Calculated properties

HfWSe5 (I4mm) was studied in LDA, where its density of states within about 0.2 eV of the Fermi level equals 0.588 states/eV per atom.

Within PBEsol, VNb3N4 (P-6m2, no. 187) is found to have a density of states within about 0.2 eV of the Fermi level of 0.147 states/eV per atom.

Mg2La (Fd-3m, no. 227) was studied in PBEsol, where its density of states within about 0.2 eV of the Fermi level equals 0.928 states/eV per atom.

The (010) surface of Ta3WMo2 (Amm2, no. 38) (t_film = 9.6 Å) was studied in PBEsol, where its density of states within about 0.2 eV of the Fermi level equals 1.059 states/eV per atom.

WMoIrPt (Pmm2, no. 25) (same cell size and shape as WMoIrCu) was studied in rVV10, where its density of states within about 0.2 eV of the Fermi level equals 0.522 states/eV per atom and its mean Fermi velocity equals 5.142 10⁵ m/s.

WNi (Pm-3m, no. 221) (same cell size and shape as WMo) was studied in revPBE, where its density of states within about 0.2 eV of the Fermi level equals 1.847 states/eV per atom, its mean Fermi velocity equals 2.446 10⁵ m/s and its largest spin moment on one atom equals 0.000 μB.

SrCd2Si2 (I4/mmm) (on the lattice of SrCd2Ge2) was studied in WC, where its density of states within about 0.2 eV of the Fermi level equals 0.423 states/eV per atom.

Within WC, fcc Ir (+3% (001) biaxial strain) is found to have a density of states within about 0.2 eV of the Fermi level of 0.971 states/eV per atom, a mean Fermi velocity of 7.465 10⁵ m/s, a Drude plasma energy (mean over directions) of 10.36 eV, a Drude plasma energy (in the basal plane) of 10.49 eV, a Drude plasma energy (along c) of 10.11 eV and a resistivity times mean free path, ρλ (mean over directions) of 3.749 10⁻¹⁶ Ω m². When Ir (Fm-3m) is measured, the product of resistivity and mean free path is 3.8 10⁻¹⁶ Ω m² (film, 295 K, by Fuchs' model, Fuchs-Sondheimer fit of resistivity against thickness).